Calculated properties

crystal & space group & case & expt. & method & bulk elastic modulus [GPa] \\
\hline
zincblende gallium monoarsenide & - & - & bulk modulus 75.5 GPa & PET-OMAD-S (machine-learned potential) & 64 \\
cubic Cu3SbTe4 & P-43m, #215 & - & - & PET-OMAD-S (machine-learned potential) & 48 \\
tetragonal Rh2AlZn & P4/mmm, #123 & - & - & DFT-PBEsol & 209 \\
tetragonal AgRu3 & I4/mmm, #139 & - & - & PET-OMat-S (machine-learned potential) & 240 \\
PaZrAs2 & R-3m & no spin & - & DFT-r2SCAN & 123 \\
hexagonal hafnium diboride & - & - & bulk modulus 282 GPa (powder, radial X-ray diffraction under pressure) & DFT-r2SCAN & 257 \\
cubic Mg8Sn3Si & Pm-3m, #221 & - & - & PET-OMAD-S (machine-learned potential) & 41 \\
monoclinic LaScNb2O8 & C2, #5 & - & - & MACE-MPA-0+D3(BJ) (machine-learned potential) & 142 \\
orthorhombic Tl2PbO2 & Cmcm, #63 & - & - & r2SCAN+rVV10 & 27 \\
KGd2CuS4 & Cmcm & - & - & r2SCAN+rVV10 & 58 \\
rhombohedral WGeC2 & R3m, #160 & - & - & DFT-PBEsol & 204 \\
monoclinic TaNb3P4 & C2, #5 & - & - & DFT-PBEsol & 208 \\
monoclinic LiP (lithium monophosphide) & P2_1/c, #14 & - & - & DFT-r2SCAN & 42 \\
tetragonal Ta3Ru2Al & P4/mmm, #123 & - & - & PET-OMat-S (machine-learned potential) & 189 \\
cubic SrTl & Pm-3m, #221 & - & - & DFT-PBE & 24 \\
Pd2HfGa & Fm-3m & - & - & DFT-PBE & 153 \\
LaGd2Au2In & P-3m1 & - & - & DFT-r2SCAN & 68 \\
orthorhombic PtBi2 (platinum dibismuthide) & Pnnm, #58 & - & - & DFT-r2SCAN & 89 \\
rhombohedral LiO3Br & R3m, #160 & - & - & MACE-MPA-0+D3(BJ) (machine-learned potential) & 23 \\
MgZn3S4 & P-43m & - & - & PET-OMAD-S (machine-learned potential) & 70 \\
rhombohedral NaYO2 (sodium yttrium oxide) & R-3m, #166 & - & - & PET-OMAD-S (machine-learned potential) & 85 \\
WCr2Si6 & Fmmm & - & - & DFT-r2SCAN & 217 \\
GdAl2Si2 & P-3m1 & - & - & DFT-PBE & 74 \\
tetragonal Rb (elemental rubidium) & I4/mmm, #139 & - & Rb (cubic, Im-3m): bulk modulus 2.6 GPa (298 K) & DFT-PBEsol & 3 \\